Simulation summary

Experimentally, Al0.5Ga0.5N (alloy, P63mc) has an electron mobility of 33.6 cm²/(V s) (film, doped, 1.4e+18 carriers per cm³, 295 K, Hall mobility, van der Pauw Hall effect) and an electron mobility of 74 cm²/(V s) (film, 4.4e+18 carriers per cm³, n-type, Si-In co-doped). We ran PBEsol on HSE06 bands + SOC on GaAlN2 (gallium aluminum nitride) (P4/mmm) and found that its isotropic average of the electron mobility at T = 300 K is 1006 cm² V⁻¹ s⁻¹, its electron mobility perpendicular to the c axis at 300 K is 915.7 cm² V⁻¹ s⁻¹, its electron mobility (∥ c, 300 K) is 1186 cm² V⁻¹ s⁻¹, its longitudinal electron mobility (parallel to stress, 300 K) is 915.7 cm² V⁻¹ s⁻¹ and its mean electron mobility transverse to the applied stress at 300 K is 1051 cm² V⁻¹ s⁻¹.

Experimentally, SnO2 (P42/mnm) has an electron mobility of 260 cm²/(V s) (single crystal, undoped), an electron mobility of 250 cm²/(V s) (n-type) and an electron mobility of 260 cm²/(V s) (approximate). We ran PBEsol on HSE06 bands + SOC on rutile SnO2 (P42/mnm) and found that its isotropic average of the electron mobility at T = 300 K is 338.8 cm² V⁻¹ s⁻¹, its electron mobility perpendicular to the c axis at 300 K is 290.9 cm² V⁻¹ s⁻¹, its electron mobility (∥ c, 300 K) is 434.6 cm² V⁻¹ s⁻¹, its mean mobility of electrons parallel to the strained plane at T = 300 K is 290.9 cm² V⁻¹ s⁻¹ and its 300 K electron mobility, perpendicular to the plane of strain is 434.6 cm² V⁻¹ s⁻¹.